Table 9. Electron affinity of some elements
Element	EA (eV)
H	0.75
Cr	0.68
B	0.28
O	1.46
Pd	0.56
He	unbound